DFT results

- BaNiPoO₆(11-22) [P312], without spin polarization: r2SCAN+rVV10 (remark: may be polar) surface energy 0.98 J/m²
- CoTaO₄ [I4₁md]: r2SCAN density 8.22 g/cm³, energy above competing phases 65 meV/atom, cohesive energy 6.30 eV/atom
- HgSiN₂ [P3m1]: MACE-MPA-0 (machine-learned potential) elastic constant C11 194.9 GPa, elastic constant C12 67.85 GPa, elastic constant C13 127.5 GPa, elastic constant C33 421.6 GPa, elastic constant C44 -0.32 GPa
- GdAuAl₃ [I4mm]: r2SCAN density 7.36 g/cm³, energy above competing phases -32 meV/atom, cohesive energy 4.29 eV/atom, states at Fermi level 0.23 per eV per atom
- TiP₂S₆ [Fdd2]: r2SCAN+rVV10 magnetic moment 0.00 μB per atom
- B2 cobalt aluminide, uniaxial strain ∥ [001]: -1%: LDA density of states within about 0.2 eV of the Fermi level 0.414 states/eV per atom
- aluminum nitride (AlN), 20 GPa: GW (G0W0 from PBE) computed smallest direct gap 6.459 eV; vs experimental value: AlN (wurtzite, P63mc) at ambient pressure: band gap 6.2 eV (300 K, direct)
- AcAuAl [Imm2]: r2SCAN computed band gap 0.00 eV
- TlBaI₃ [P4/nmm]: HSE06 computed band gap 3.28 eV
- lithium barium fluoride (LiBaF₃) [Pm-3m]: r2SCAN density 5.29 g/cm³, cohesive energy 5.05 eV/atom; vs experimental value: density 5.2 g/cm³
- matlockite-type bismuth oxyiodide: r2SCAN+D3 volume 24.6 Å³ per atom; vs experimental value: volume 24.16 Å³/atom (diffraction)
- chalcopyrite-type LiPN₂, 5 GPa: PBE0@PBE computed band gap 5.77 eV
- ZnBe2N2 [I4/mmm]: PBEsol density 3.69 g/cm³
- CsPt2Bi2 [I4/mmm]: r2SCAN+rVV10 least plasma energy over polarisations 1.17 eV, share of sunlight that a flat surface absorbs 53 %, plasmonic quality −ε1/ε2 at 1550 nm 2.56, reflectance at 1550 nm 78 %, contrast of the reflectance between polarisations at 1550 nm 46 points
- InF3 [Im-3], no spin: PBE density 4.19 g/cm³, cohesive energy 3.94 eV/atom; vs experimental value: InF3 (R-3c): cohesive energy 4.31 eV per atom (heats of formation); InF3 (hexagonal, R-3c): density 4.39 g/cm³ (298 K)
- ordered Ba₀.₅Sr₀.₅Mg(010) [Cm], 6.1 Å thick layer: PBE surface energy 0.46 J/m²